HISS+SOC run on Hf2PS2 [R-3m] finished: calculated E_g = 0.00 eV
r2SCAN+rVV10 run on intermetallic TiPt2Cu [P4/mmm], (101) slab finished: work function Φ = 4.46 eV
HSE06 hybrid DFT run on Cu2S2O7 [C2/c] finished: calculated minimum direct band gap = 3.91 eV, calculated E_gap with SO coupling = 3.76 eV
MACE-MPA-0 (machine-learned potential) run on GaB2As3 [P3m1], on the lattice of GaB2P3 (remark: without LO-TO splitting) finished: highest Γ-point phonon frequency = 642 cm⁻¹
r2SCAN with HSE06 band edges run on scandium vanadium oxide (ScVO4) [Cmcm], Co-for-Sc substitution, in the growth that favours it most (remark: further charges may be stable) finished: E_f(q = +2, E_F = E_VBM) = -1.17 eV, E_f(q = +1, E_F = E_VBM) = -0.61 eV, E_f(q = 0, E_F = E_VBM) = 0.79 eV, E_f(q = -1, E_F = E_VBM) = 3.14 eV
HSE06+SOC run on silver bismuth zirconium sulfide (AgBiZrS4) [Imma], holes finished: Seebeck coefficient S at T = 900 K and doping concentration 1e+18 cm⁻³ = 659 μV/K, Seebeck coefficient S at T = 900 K and doping concentration 1e+19 cm⁻³ = 462 μV/K, Seebeck coefficient S at T = 900 K and doping concentration 1e+20 cm⁻³ = 268 μV/K, Seebeck coefficient S at T = 900 K and doping concentration 1e+21 cm⁻³ = 92 μV/K
r2SCAN meta-GGA run on PdPtS2 [Pmna], at 600 K finished: κ_L along a in a single 100 nm grain = 10 W/m-K, grain-interior phonon thermal conductivity parallel to b at 100 nm grain size = 9.1 W/m-K, lattice thermal conductivity along the c axis within a single 100 nm grain = 10 W/m-K
TASK run on lithium zirconium ruthenium antimonide (LiZrRuSb) [F-43m] finished: CBM effective mass = 0.50 mₑ
HSE06 hybrid DFT run on Au2CaSnS3Te [Cm] (remark: doubtful: it includes the strain energy of another functional's geometry) finished: E_form = -0.59 eV/atom
r2SCAN+rVV10 run on calcium lead chloride (CaPb2Cl6) [P42/mnm] finished: slope of E_g versus pressure = -41.0 meV/GPa, calculated hydrostatic deformation potential of the gap (dE_g/dlnV) = 1.46 eV, calculated logarithmic volume derivative of the minimum direct bandgap = 1.46 eV, bulk modulus = 35.7 GPa
r2SCAN+rVV10 run on C4H2F2N2O3 [P212121] finished: calculated E_g = 3.69 eV
r2SCAN+rVV10 run on amorphous Ti55Ta45 oxide (remark: a learned potential made the glass) finished: harmonic c_V at 500 K = 0.491 J/(g K), harmonic c_V at 600 K = 0.510 J/(g K)
r2SCAN+rVV10 run on Ag2GeS3 [Cmc21] finished: calculated E_g = 0.93 eV; vs lab value: optical gap = 2.04 eV (extrapolated as for an indirect gap, at an unstated temperature, by diffuse reflectance, on a polycrystalline sample)
r2SCAN+rVV10 run on LaSbOSe2 [P4/nmm] finished: ρ = 6.04 g/cm^3
DFT (PBEsol) run on intermetallic CoMn2Ni [P4/mmm] (remark: not the ground state) finished: lowest zone-centre optic mode frequency (negative when imaginary) = 195.2 cm⁻¹
r2SCAN+rVV10 run on bismuth platinum titanium oxide (BiPtTiO6) [P312] finished: ρ = 8.25 g/cm^3, E_compound − E_competing phases = 97 meV atom⁻¹, E_coh = 5.11 eV/atom, density of states at the Fermi level = 0.34 per eV per atom